DFT results

formula & experiment & theory & phonon-limited resistivity at 300 K [μΩ cm] \\
\hline
fluorite-type LuH2 & resistivity 9.3 μΩ cm (cubic fluorite, 295 K, four-probe resistivity) & PBEsol & 11.8 \\